Computed values

In experiments on unstrained HgS (P3221), the volume is 23.55 Å³/atom (diffraction). When cinnabar (HgS) (P3221) (+0.8% (11-20) biaxial strain) is calculated with PBEsol+D3, the volume per atom is 20.4 Å³/atom.
When rhombohedral Al2Sc3Y3N8 (R3m) is calculated with r2SCAN meta-GGA, the volume per atom is 11.8 Å³/atom.
When triclinic C16H14MnN3O4 (P-1) is calculated with r2SCAN+rVV10, the volume per atom is 9.8 Å³/atom.
When SrSAt (C2/m) is calculated with r2SCAN+rVV10, the volume per atom is 36.8 Å³/atom.
When cubic Hg3Ag4KF12 (Im-3) is calculated with r2SCAN meta-GGA, the volume per atom is 16.3 Å³/atom.
When a random alloy of MgSixGe1−xP2 (x = 0.625) (I-42d) is calculated with r2SCAN meta-GGA, the volume per atom is 21.3 Å³/atom.
When cubic CuRu2W (Fm-3m) is calculated with PET-OMat-S (machine-learned potential), the volume per atom is 14.0 Å³/atom.
We ran HSE06 hybrid DFT on orthorhombic SnMgO3 (Amm2) and found that its volume per atom is 16.7 Å³/atom.
When trigonal ordered In0.5Al1.5BAs3 (P3m1) is calculated with PET-OMat-S (machine-learned potential), the volume per atom is 21.1 Å³/atom.
When CaCuPtGe2 (I-4m2) is calculated with PET-OMAD-S (machine-learned potential), the volume per atom is 17.7 Å³/atom.
When trigonal TlPbCsCl6 (P312) (-1% (11-20) biaxial strain) is calculated with MACE-MPA-0 (machine-learned potential), the volume per atom is 40.8 Å³/atom.
When orthorhombic Bi2O2S (Pnnm) is calculated with r2SCAN+rVV10, the volume per atom is 17.6 Å³/atom.
Experiment gives KHF2 (I4/mcm) a volume of 13.68 Å³/atom (diffraction). When tetragonal KHF2 is calculated with optB86b-vdW, the volume per atom is 13.4 Å³/atom.
We ran r2SCAN meta-GGA on trigonal NiTaAs2 (P-3m1) and found that its volume per atom is 15.8 Å³/atom.
When monoclinic Cu5Co (C2/m) is calculated with r2SCAN meta-GGA, the volume per atom is 11.4 Å³/atom.
Experiment gives unstrained WO3 (P21/c) a volume of 13.22 Å³/atom (diffraction). When tetragonal WO3 (P-421m) (-2.25% (100) biaxial strain) is calculated with PET-OMat-S (machine-learned potential) (remark: doubtful), the volume per atom is 13.7 Å³/atom.
When Y4Ir4Ga (C2/m) is calculated with r2SCAN meta-GGA, the volume per atom is 20.9 Å³/atom.
When tetragonal PdGaCu2Zr8 (P422) is calculated with PET-OMat-S (machine-learned potential), the volume per atom is 19.7 Å³/atom.
We ran r2SCAN+rVV10 on orthorhombic CdSr3Br8 (C222) and found that its volume per atom is 37.5 Å³/atom.
We ran r2SCAN+U on monoclinic NiPbNa2O4 (P2/m) and found that its volume per atom is 11.9 Å³/atom.
We ran r2SCAN meta-GGA on orthorhombic Zn8BeAs6 (Cmm2) and found that its volume per atom is 18.8 Å³/atom.
We ran r2SCAN meta-GGA on Ca4In2Al (R-3m) and found that its volume per atom is 31.0 Å³/atom.
When orthorhombic ordered In0.2Ga0.4Al0.4P (C2221) is calculated with HSE06 hybrid DFT, the volume per atom is 21.4 Å³/atom.
When monoclinic IrBi2O6 (Pc) is calculated with r2SCAN meta-GGA, the volume per atom is 13.0 Å³/atom.
We ran HSE06+D3 on TlBrF (Pm) and found that its volume per atom is 25.5 Å³/atom.
When rhombohedral GaFe3Mg2 (R-3m) is calculated with GGA-PBEsol, the volume per atom is 14.0 Å³/atom.
When tetragonal InCdHgAgS4 (I-4) is calculated with r2SCAN+rVV10, the volume per atom is 24.8 Å³/atom.
As measured, PbGe4O9 (C2) has a volume of 12.59 Å³/atom (diffraction). We ran MACE-MPA-0 (machine-learned potential) on γ-PbGe4O9 and found that its volume per atom is 13.2 Å³/atom.
We ran HSE06 hybrid DFT on cubic SnPd7 (Fm-3m) and found that its volume per atom is 15.4 Å³/atom.
When tetragonal Th2Zn6Y2O6S7 (P-4m2) is calculated with r2SCAN meta-GGA, the volume per atom is 18.4 Å³/atom.
When tetragonal Zn4NiPt5 (P4/mmm) is calculated with BEEF-vdW, the volume per atom is 14.7 Å³/atom.
When trigonal TiGa2Ba3O8 (P-3m1) is calculated with r2SCAN meta-GGA, the volume per atom is 14.8 Å³/atom.